First-principles data

With r2SCAN shifted to the HSE06 gap, we obtain for USr<sub>2</sub>Li<sub>3</sub>S<sub>6</sub> (space group C2/m) a n (λ = 589 nm, E nearly ⊥ ab) of 2.25, a RI at 589 nm (vibration direction 8° from a) of 2.26 and a refractive index for 589 nm light polarised parallel to the b-axis of 2.27.

Calculations on CsAtF (space group I4/mmm) with r2SCAN+rVV10 yield an electric field gradient V<sub>zz</sub> at F of 3.66 ×10²¹ V/m² and an EFG asymmetry parameter η at the F site of 0.00.

With r2SCAN meta-GGA, we obtain for InRuSc<sub>2</sub> (space group P4/mmm) a free-carrier plasma frequency of 4.3 eV, a root-mean-square Fermi velocity of 0.68 ×10⁶ m/s, an ω<sub>log</sub> of 16 meV, a ħω̄_2 of 20 meV, an electron-phonon coupling constant λ times mean square phonon energy of 83 meV² and a λ-weighted median phonon energy of 14 meV.

Calculations on CoNiAgIr (space group Pmm2) (+0.5% uniaxial strain along [010]) with HSE06 hybrid DFT yield a computed bandgap of 0.00 eV.

With r2SCAN meta-GGA, we obtain for GeB<sub>4</sub>O<sub>7</sub> (space group Pmn2<sub>1</sub>) a one-dimensional rms displacement of Ge atoms at 298 K of 0.074 Å, a one-dimensional rms displacement of B atoms at 298 K of 0.059 Å and a one-dimensional rms displacement of O atoms at 298 K of 0.063 Å.

Calculations on Ga<sub>2</sub>S<sub>3</sub> (space group R-3m) with r2SCAN+rVV10 yield an energy above the convex hull of 144 meV/atom, a cohesive energy per atom of 3.73 eV per atom and a density of 4.15 g cm⁻³. As measured, Ga2S3 (Cc) has a cohesive energy of 3.92 eV per atom (heats of formation) and a density of 3.6 g/cm³.

Calculations on Ag<sub>2</sub>LiSbSe<sub>4</sub> (space group P-42m) with AM05 yield a harmonic mean of the directional hole effective masses of 0.899 m0, a Voigt–Reuss–Hill shear modulus of 4.22 GPa, a Young's modulus (Voigt–Reuss–Hill average) of 11.18 GPa, a stiffness matrix element C11 of 16.78 GPa and a stiffness matrix element C12 of 11.41 GPa.

With r2SCAN meta-GGA, we obtain for CuMg<sub>2</sub>Sc (space group I4/mmm) a Fermi-level density of states of 0.70 per eV per atom.

Calculations on Pb substituting for Sn in BaIn2Ir4Sn4 (space group I-42m) (1 in 12) with r2SCANh yield a computed largest eigenvalue gap in the neighborhood of the Fermi level of 0.507 eV and a computed gap between the highest occupied and lowest unoccupied levels of 0.507 eV.

With r2SCAN+rVV10, we obtain for the iridium oxide (110) (P4<sub>2</sub>/mnm)/indium disilicate (010) (C2/m) interface (remark: this method failed a lab check: work of separation) a work of separation (WoS) of 1.02 J m⁻².

Calculations on Pd6AuZn3 (space group P21/m) with r2SCAN meta-GGA yield a ρλ figure of merit along the worst transport axis of 17.5 ×10⁻¹⁶ Ω m².

Calculations on the crystalline TaAlN<sub>2</sub>/a-HfO<sub>2</sub> interface, with 7 interfacial O atoms per nm² with r2SCAN meta-GGA (remark: a learned potential made the glass) yield a work function of the separated electrode of 6.087 eV.

Calculations on PuB6O12 (space group R-3) with r2SCAN+rVV10 yield a cell volume per atom of 10.9 A^3/atom.

With GFN1-xTB (tight binding), we obtain for Mo<sub>2</sub>TiS<sub>8</sub> (space group P-3m1) (pressure: 1 GPa) a cell volume per atom of 21.7 A^3/atom.

Calculations on C16H16BeN2O3 (space group P-1) with r2SCAN+rVV10 shifted to the HSE06 gap yield a photon energy at which the direct absorption coefficient reaches 1 μm⁻¹ of 3.26 eV, a computed absorption onset relative to the band gap of 0.06 eV, a photon energy at which the direct absorption coefficient reaches 10 μm⁻¹ of 3.49 eV, a 589 nm absorption coefficient due to k-conserving transitions of 0.00 per μm and an ideal solar conversion efficiency of a 0.5 micron thick PV cell without phonon-assisted absorption of 2.5 %.

Calculations on WZ InP with r2SCAN meta-GGA yield a softest optical mode frequency at q = 0 (negative if unstable) of 53.92 cm^-1.

Calculations on Pd<sub>3</sub>CaSr<sub>2</sub>Sb<sub>4</sub> (space group P-4m2) with r2SCAN+rVV10 yield a Fermi-level density of states of 0.47 per eV per atom.

With PBEsol on HSE06 bands with spin–orbit coupling, we obtain for AlInN<sub>2</sub> (space group P3m1) a hole drift mobility μ<sub>p</sub> (⊥ c, T = 300 K) of 48.69 cm² V⁻¹ s⁻¹, a μ<sub>h</sub> along c at 300 K of 0.515 cm² V⁻¹ s⁻¹, a 300 K mobility of holes in the loading direction of 0.515 cm² V⁻¹ s⁻¹ and an average μ<sub>h</sub> normal to the stress axis at 300 K of 48.69 cm² V⁻¹ s⁻¹.

With r2SCAN meta-GGA, we obtain for Cs3Pb2(CO3)3I (space group C2/m) an upper limit of the phonon spectrum of 1496 cm^-1, a maximum ω<sub>LO</sub>(Γ) of 1495 cm^-1, a first moment of the normalized phonon density of states of 420 cm^-1, a Θ<sub>D</sub> from the first moment of the phonon DOS of 806 K, a maximum phonon gap of 376 cm^-1 and a zero-point energy of 78.2 meV/atom.

With PET-OMat-S (machine-learned potential), we obtain for Sc3TiNi4 (space group Fmmm) a cell volume per atom of 15.3 A^3/atom.

With r2SCAN+rVV10, we obtain for BiY<sub>2</sub>Se (space group R-3m) a shortest Y–Se bond length of 2.94 Å and a shortest Y–Bi bond length of 3.09 Å.

With r2SCAN+U, we obtain for a neutral vacancy on the Ca sublattice in cavoite (V<sub>3</sub>CaO<sub>7</sub>) (at the Ca-rich extreme) a net magnetic moment change Δμ of 2 μB.

With r2SCAN meta-GGA, we obtain for Ga<sub>4</sub>In<sub>2</sub>As<sub>3</sub>Sb<sub>3</sub> (space group P3m1) a softest optical mode frequency at q = 0 (negative if unstable) of 28.94 cm^-1.

Calculations on UAuSn (space group P63/mmc) with r2SCAN meta-GGA yield an average DOS within approximately ±0.4 eV of the Fermi level of 0.884 states/eV per atom, a degree of spin polarisation around E<sub>F</sub> of 35.55 % and a largest atomic spin magnetic moment of 2.611 μB. Experimentally, UAuSn (alloy, P63/mmc) has an ordered moment of 1.1 μB (for U, neutron powder diffraction).

With r2SCAN+rVV10, we obtain for Sn<sub>2</sub>SiTe<sub>6</sub> (space group Cm) a computed bandgap of 0.00 eV.

Calculations on the complex formed by a N-for-O substitution and a Ba-for-Hf substitution in monoclinic HfO<sub>2</sub> (space group P2<sub>1</sub>/c) with PBE0 (remark: Ba_Hf–N_O(+4) may not be converged; the host may rearrange around Ba_Hf–N_O(+3); the host may rearrange around Ba_Hf–N_O(+4)) yield a (+4/+3) charge transition level above the VBM of 0.61 eV.

With r2SCAN meta-GGA, we obtain for Ga<sub>2</sub>Y<sub>2</sub>GeSi (space group Amm2) an average Y Bader charge of 1.59 e, an average Ga Bader charge of -0.32 e, an average Ge Bader charge of -1.26 e and an average Si Bader charge of -1.28 e.

With r2SCAN meta-GGA, we obtain for CuNi (001) (space group C2/m) (7.7-Å-thick slab) an average DOS within approximately ±0.2 eV of the Fermi level of 0.966 states/eV per atom, a degree of spin polarisation around E<sub>F</sub> of -62.97 % and a largest atomic spin magnetic moment of 0.580 μB.

Calculations on TiGeO<sub>4</sub> (space group Cmmm) (temperature: 300, grain: 20) with Boltzmann equation in PBEsol yield a PBEsol-BTE ⟨κ<sub>lat</sub>⟩ at 300 K of 16.72 W/m-K, a PBEsol Boltzmann-transport lattice thermal conductivity κ<sub>l</sub> along the lowest-κ direction at 300 K of 10.82 W/m-K, a ratio of κ<sub>ph</sub> in the most conductive direction to that in the least conductive (300 K, Boltzmann equation, PBEsol) of 2.28, a phonon ⟨Γ/ω⟩ at 300 K (PBEsol, BTE) of 2.64 %, a fraction of lattice thermal conductivity due to wave-like tunneling at 300 K from the Boltzmann transport equation with PBEsol of 3.04 % and a κ<sub>l</sub>,avg (300 K, grain size 20 nm, BTE/PBEsol) of 7.96 W/m-K.

Calculations on a neutral vacancy on the O sublattice in BaCoP<sub>2</sub>O<sub>8</sub> (space group C2/m) (O-rich chemical potentials, position 4i, (x, y, z) = (0.32, 0, 0.88)) with r2SCAN+U yield a net magnetic moment change Δμ of 0.0 μB.

With HISS+SOC, we obtain for MgSnSSe (space group P-4m2) a computed E<sub>g</sub> (direct) of 0.880 eV.

Calculations on KCeF4 (space group Pnma) with r2SCAN+U yield an average K Bader charge of 0.89 e, an average Ce Bader charge of 2.36 e and an average F Bader charge of -0.81 e.